Calculated properties

crystal & space group & case & experimental value & theory & remark & cell volume per atom [Å3/atom] \\
\hline
GaBP2 & P-4m2 & uniaxially strained by -0.8% along [100] & - & LDA & - & 15.3 \\
Sr3Au2Sn3Pb & P1 & Cm-ordered, unlike-pair fraction 33% & - & r2SCAN & doubtful: this method may have relaxed the cell to another structure than the given one & 29.7 \\
Ag2AuSb & P4/mmm & - & - & r2SCAN & - & 19.3 \\
CsRb3P2Br10 & Pmm2 & - & - & r²SCAN+D3(BJ) & - & 35.4 \\
MgHg3Se2Te2 & Cmm2 & - & - & PBEsol & - & 31.1 \\
K2CdSnS4 & I-42m & +0.5% (110) biaxial strain & - & PBEsol & - & 25.0 \\
osmium tetroxide & C2/c & - & OsO4 (C2): volume = 16.43 Å³/atom (diffraction) & rVV10 & - & 15.4 \\
K2CdSiTe4 & Fmm2 & - & - & HSE06 & - & 33.8 \\
RbLiTlBi & R3m & - & - & r²SCAN+rVV10 & - & 34.5 \\
Ag2BiGeSe4 & Pmn2_1 & - & - & r²SCAN+rVV10 & - & 25.4 \\
Fe2Rh3Cu & P-3m1 & - & - & PBEsol & - & 12.8 \\
NaCl-type cerium monoxide & - & - & - & r²SCAN+U & - & 16.2 \\
Ba2Ga3Al4Sn & P-4m2 & - & - & r2SCAN & - & 23.8 \\
ZnGa2SnN4 & Pm & - & - & SOGGA11 & - & 12.4 \\
TaV2Se6 & C2/m & - & - & r²SCAN+rVV10 & - & 22.1 \\
InTe2 & P-3m1 & +1% (10-10) biaxial strain & - & MACE-MPA-0 (machine-learned potential) & doubtful: this method may have relaxed the cell to another structure than the given one & 31.1 \\